Calculated properties

| crystal | theory | share of the lattice thermal conductivity that is tunnelling between modes at 300 K by the Boltzmann equation in HSE06 [%] | ratio of the best direction's lattice thermal conductivity to the worst's at 300 K by the Boltzmann equation in HSE06 | lattice thermal conductivity in its worst direction at 300 K by the Boltzmann equation in HSE06 [W/(m K)] | mean width of the phonons, as a share of their frequency, at 300 K by the Boltzmann equation in HSE06 [%] | mean lattice thermal conductivity in HSE06 at 300 K [W/(m K)] | measured |
|---|---|---|---|---|---|---|---|
| chalcopyrite cadmium germanium phosphide | Boltzmann equation in the hybrid HSE06 | 0.80 | 1.00 | 15.50 | 0.65 | 15.5 | thermal conductivity = 11 W/(m K) (300 K) |